Compound, Symmetry, Case, Functional, Remark, Result, observed
BeMg7Se8, P3m1, -, PET-OMat-S+D3(BJ) (machine-learned potential), -, modulus of rigidity (Hill average) 16.07 GPa; Young's modulus (Voigt–Reuss–Hill average) 43.72 GPa; highest Γ-point phonon frequency of the simulation cell 461.4 cm⁻¹; mixing energy relative to MgSe and BeSe in the P63mc structure 24.55 meV/atom; isotropic Poisson ratio (VRH) 0.360; polycrystalline P-wave velocity 4.632 km s⁻¹, -
MnPdSrGe2, I-4m2, "neutral point defect Mn_{Pd}, 25-atom cell, chemical potentials of the pure elements", DFT (PBEsol), "doubtful: the cells may be in different spin or electronic states, so their differences needn't come from the stated change", defect formation enthalpy ΔH_f 1.13 eV, -
AgCd2AlTe4, I-42m, Pd on Al's site, "r2SCAN+rVV10, against HSE06's band edges", -, E_C − E_D 1.51 eV; acceptor transition level relative to the valence band maximum 0.81 eV; deepest defect level measured from the nearest band edge 0.81 eV, -
Fe3MgSr4O12, Im-3m, -, r2SCAN+U, -, theoretical band-gap energy 0.00 eV, -
perovskite GaYO3, -, point defect Si_{Ga}, r2SCAN with HSE06 band edges, -, (0/+1) defect level above the top of the valence band 5.80 eV; (0/+1) defect level below the bottom of the conduction band 0.02 eV, -
AlNi3Y2Si4, P-4m2, -, r2SCAN meta-GGA, -, mean atoms-in-molecules (AIM) basin volume for Y 14.4 Å3; mean atoms-in-molecules (AIM) basin volume for Ni 15.2 Å3; mean atoms-in-molecules (AIM) basin volume for Al 6.8 Å3; mean atoms-in-molecules (AIM) basin volume for Si 17.8 Å3, -
AlInP2(100) [zincblende (110)] deposited on Ga2AsP(100) [zincblende (110)], -, -, r2SCAN+rVV10, not checked against measurements, band offset VBM(AlInP2) − VBM(Ga2AsP) -0.37 eV; band offset CBM(AlInP2) − CBM(Ga2AsP) 0.04 eV, -
WNa2O4, Fd-3m, -, PBE+D3, -, ε_s 5.9, "static permittivity 5.6 (ceramic, microwave frequency)"
Ta2BaO6, P-31m, electron transport, HSE06 + spin-orbit coupling, "The electrons are so heavy that they may hop rather than move in bands, which the calculation assumes", max. power factor/τ (T = 300 K) 22 ×10¹⁰ W/(m K² s); max. power factor/τ (T = 600 K) 26 ×10¹⁰ W/(m K² s); max. power factor/τ (T = 900 K) 25 ×10¹⁰ W/(m K² s), -
C8H24Cl4N2Pd, P42/mnm, -, r2SCAN+rVV10, -, average electron effective mass 5.10 m_0, -
VZnF6, P312, -, DFT (PBEsol), -, density of states within about 0.2 eV of the Fermi energy 0.881 states/eV per atom; spin polarization P close to the Fermi level 100 %; modulus of rigidity (Hill average) 21.25 GPa; Young's modulus (Voigt–Reuss–Hill average) 56.80 GPa; elastic modulus C11 77.74 GPa; elastic modulus C12 41.70 GPa, -
BaMg2Sb2O8, R-3, -, evGW@r2SCAN, -, theoretical band-gap energy 5.36 eV, -
Ir2Fe3TeS12, P21/m, -, r2SCAN meta-GGA, -, r2SCAN-calculated ε_inf 15.29, -
VP2O7, C2/c, T/K = 600, r2SCAN+U, -, phonon frequency below which 50% of the heat is carried 73 cm⁻¹; phonon frequency below which 90% of the heat is carried 527 cm⁻¹, -
Hf3N4, R-3m, -, DFT (PBEsol), -, cell volume per atom 11.7 Å³ per atom, Hf3N4 (I-43d): volume 10.75 Å³/atom (diffraction)
MnNaF3, R3c, -, r2SCAN+U, -, convex hull distance ΔE_hull 0.0 meV/atom; calculated density 3.44 g/cm3, MnNaF3 (Pnma): density 3.48 g/cm³
VCrO3, P1, -, r2SCAN+U, -, DOS effective mass m_d* of the conduction band 2.6 m_0; effective density of states in the conduction band at 300 K 1e+20 cm^-3; energy separation to the next conduction band of the same spin 0.11 eV; energy offset to the CBM of the other spin channel 0.29 eV; hole effective mass m_p* 8.2 m_0; effective hole mass for density of states calculations 6.1 m_0, -
RbHoSe2(10-14) deposited on Cu3VS4(110), -, -, r2SCAN+rVV10 with HSE06 band edges, 4f levels left out, band offset VBM(RbHoSe2) − VBM(Cu3VS4) -0.273 eV; band offset CBM(RbHoSe2) − CBM(Cu3VS4) 0.289 eV, -
WNa6N4, P63mc, -, r2SCAN meta-GGA, -, convex hull distance ΔE_hull 0.0 meV/atom; cohesion energy 3.50 eV/atom; calculated density 3.89 g/cm3; SOC-corrected formation energy -0.445 eV/atom, -
NbCrO4, P-1, -, HSEsol, -, maximum local moment m_max 2.42 Bohr magnetons; net magnetization 0.00 T; energy by which FM order is favored over the best competing order -3 meV per magnetic atom, -
Nb4Ge2C, Pbam, -, r2SCAN meta-GGA, -, V_zz(Ge) -10.1 ×10²¹ V/m²; electric field gradient asymmetry η at the germanium nucleus 0.08; unsigned quadrupole coupling constant (QCC) of Ge 47.7 MHz; highest-frequency Ge NQR line 7.94 MHz; V_zz(C) -0.38 ×10²¹ V/m²; electric field gradient asymmetry η at the carbon nucleus 0.16, -
L12 TiPt3, Pm-3m, "(100) surface, ending in 2 Pt over TiPt", r2SCAN meta-GGA, -, work function φ 5.03 eV, "TiPt3 (Pm-3m): work function 5.02 eV (single crystal, (111) face, ultraviolet photoelectron spectroscopy)"
Cu2MgSiTe4, I-42m, "neutral Te vacancy, Te-rich", r2SCAN+rVV10, -, formation energy of the unrelaxed defect 3.51 eV; change in total magnetization 0.0 Bohr magnetons, -
wurtzite-derived Zn2PN3, -, -, r2SCAN-L, -, cell parameter a 9.349 Å; lattice parameter b 5.465 Å; unit cell dimension c 4.952 Å, "a = 9.378, b = 5.477, c = 4.924 Å (powder X-ray diffraction, on the paper's own axes)"